Calculated properties

WC-type niobium nitride, +1% uniaxial deformation along [11-20] by DFT (PBE) → volume 11.0 Å³ per atom [experiment: unstrained NbN (P-6m2): volume 10.44 Å³/atom (diffraction)]
KCdPS<sub>4</sub> (I-4, tetragonal) by r2SCAN+rVV10 → volume 24.2 Å³ per atom
BaSnI (P-3m1, trigonal) by r2SCAN+rVV10 → volume 42.3 Å³ per atom
Gd2O2Se (P-3m1) by DFT (PBE) → volume 18.3 Å³ per atom [experiment: volume 17.81 Å³/atom (diffraction)]